Computed values

Q: What does r2SCAN+rVV10+SOC give for C1 Ge3 Si4 (space group P3m1)?
A: The N(E) within ~0.2 eV of E$_{F}$ is 0.103 states/eV per atom.

Q: What does PBEsol give for Fe1 Nb1 Ti3 (space group C2/m) (at 2 GPa)?
A: The N(E) within ~0.2 eV of E$_{F}$ is 1.016 states/eV per atom.

Task: estimate the r2SCAN+rVV10 result for Sc3CoAl3Ge2 (space group P-62m).
Answer: N(E) within ~0.2 eV of E$_{F}$ 0.311 states/eV per atom

Q: What does PBEsol give for Mo1 Ru3 Si2 (space group P4/mmm)?
A: The N(E) within ~0.2 eV of E$_{F}$ is 0.418 states/eV per atom.

Q: What does PBEsol give for In1 Mg2 Rh3 (space group P4/mmm) (lattice fixed to that of Rh$_{3}$Zn$_{2}$In)?
A: The N(E) within ~0.2 eV of E$_{F}$ is 0.373 states/eV per atom, the G$_{Hill}$ is 91.10 GPa, the E$_{VRH}$ is 236.5 GPa, the second-order elastic constant C$_{11}$ is 281.3 GPa, the second-order elastic constant C$_{12}$ is 150.4 GPa and the second-order elastic constant C$_{13}$ is 151.1 GPa.

Task: estimate the r2SCAN result for Ag1 Al4 Cu2 (space group R$\bar{3}$m) (lattice fixed to that of AgCu$_{2}$Sn$_{4}$).
Answer: N(E) within ~0.2 eV of E$_{F}$ 0.324 states/eV per atom, second-order elastic constant C$_{11}$ 65.16 GPa, second-order elastic constant C$_{12}$ -12.06 GPa, second-order elastic constant C$_{13}$ -10.54 GPa, second-order elastic constant C$_{33}$ 47.52 GPa and second-order elastic constant C$_{44}$ -10.31 GPa

Q: What does mBEEF give for a thin (110)-oriented layer of Ga1 Y3 Zn2 (~8 Å thick, outermost Ga replaced by Al)?
A: The N(E) within ~0.2 eV of E$_{F}$ is 0.761 states/eV per atom.

Task: estimate the SCAN+rVV10 result for the (100) surface plane of Ge4 Mo1 Nb1 (space group C2/m) (12.5 Å slab).
Answer: N(E) within ~0.2 eV of E$_{F}$ 0.528 states/eV per atom

Q: What does LDA give for Ba1 Co2 Ge1 (space group P6$_{3}$/mmc)?
A: The N(E) within ~0.2 eV of E$_{F}$ is 1.258 states/eV per atom, the spin polarisation near the Fermi level is -51.41 % and the maximum local spin moment is 0.636 Bohr magnetons.

Task: estimate the PBEsol result for ordered Hf$_{2}$Mo$_{0.5}$W$_{0.5}$Pb (space group P4/mmm) ((100) in-plane biaxial strain of +1%).
Answer: N(E) within ~0.2 eV of E$_{F}$ 0.530 states/eV per atom and ⟨σ$_{∥}$⟩ (tension positive) 1.364 GPa

Q: What does r2SCAN+rVV10 give for PtAlSn (space group F-43m)?
A: The N(E) within ~0.2 eV of E$_{F}$ is 0.316 states/eV per atom, the mean magnitude of the group velocity on the Fermi surface is 10.47 10⁵ m/s, the free-carrier plasma energy averaged over all directions is 7.255 eV and the direction-averaged ρλ is 10.71 10⁻¹⁶ Ω m².

Task: estimate the PBEsol result for As3 B1 In3 N1 (space group R3m).
Answer: N(E) within ~0.2 eV of E$_{F}$ 0.229 states/eV per atom

Task: estimate the HISS+SOC result for the (001) surface plane of B1 Rh2 (space group Pnnm) (7.9 Å slab).
Answer: N(E) within ~0.2 eV of E$_{F}$ 0.373 states/eV per atom

Q: What does MS-PBEl give for the (110) surface of BaYAg2 (space group P4/mmm) (8.0 Å film)?
A: The N(E) within ~0.2 eV of E$_{F}$ is 1.020 states/eV per atom.

Task: estimate the r2SCAN result for PtNi (space group R-3m) (on the lattice of CuNi).
Answer: N(E) within ~0.2 eV of E$_{F}$ 0.670 states/eV per atom, mean magnitude of the group velocity on the Fermi surface 5.784 10⁵ m/s, spin polarisation near the Fermi level -56.15 % and maximum local spin moment 0.792 Bohr magnetons
In the lab, unstrained Ni0.5Pt0.5 (alloy, Fm-3m) shows an ordered moment of 0.28 μB (for Ni, magnetic diffuse neutron scattering).

Q: What does r2SCAN+rVV10 give for B1 In4 P5 (space group I$\bar{4}$m2) (lattice fixed to that of Ga$_{4}$BP$_{5}$)?
A: The N(E) within ~0.2 eV of E$_{F}$ is 0.032 states/eV per atom.